Calculated properties

[WC] MnCoGe (space group I4mm): density of states within about 0.2 eV of the Fermi energy = 0.754 states/eV per atom, Fermi-surface average of vF = 2.735 10⁵ m/s, DOS spin polarization near EF = -17.17 %, largest atomic spin magnetic moment = 2.119 μB; vs measured: MnCoGe (hexagonal Ni2In-type, P63/mmc): ordered moment 2.4 μB (for Mn, NMR)
[r²SCAN] SrScIn₂ (space group Pmma, orthorhombic): mean atoms-in-molecules (AIM) charge on Sr = 1.24 e, mean atoms-in-molecules (AIM) charge on Sc = 1.37 e, mean atoms-in-molecules (AIM) charge on In = -1.30 e
[r²SCAN] TlCuGaF6 (space group C2): magnetization = 0.080 T
[r²SCAN] Ba2UO2(PO4)2 (space group P-1): 1D u_rms(Ba) at 298 K = 0.106 angstrom, 1D u_rms(U) at 298 K = 0.087 angstrom, 1D u_rms(P) at 298 K = 0.090 angstrom, 1D u_rms(O) at 298 K = 0.119 angstrom
[r²SCAN] CaMnPtGe₂ (space group I-4m2, tetragonal): d ln μ/d ln V of the magnetic moment μ = 0.52, bulk modulus under hydrostatic loading = 93.3 GPa
[r²SCAN] SrYIn (space group P4/nmm, tetragonal): net spin moment = 0.00 μB/atom
[r²SCAN] Y₂IrZn (space group Amm2, orthorhombic): V/N = 22.3 Å³/atom
[r2SCAN + spin-orbit coupling] HfCr2Ga4 (space group I4/mmm): magnetocrystalline anisotropy coefficient = -0.92 MJ/m³, magnetic anisotropy energy (MAE) = -0.31 meV per magnetic atom
[LDA] In₂S₂Se (space group Imm2, orthorhombic) (remark: doubtful: the gap is so narrow that the bands may be crossed or inverted): theoretical minimum direct energy gap = 0.117 eV
[HSE06 + spin-orbit coupling] yttrium carbodiimide (space group C2/m, monoclinic), hole transport: Seebeck coefficient at 900 K and a carrier concentration of 1e+18 cm⁻³ = 754 μV/K, Seebeck coefficient at 900 K and a carrier concentration of 1e+19 cm⁻³ = 556 μV/K, Seebeck coefficient at 900 K and a carrier concentration of 1e+20 cm⁻³ = 359 μV/K, Seebeck coefficient at 900 K and a carrier concentration of 1e+21 cm⁻³ = 171 μV/K
[PBEsol] CoRh2Te2Se2 (space group Imma): formation energy per atom = -0.32 eV per atom
[MS2] RhSn (space group Pm-3m, cubic): theoretical band gap = 0.00 eV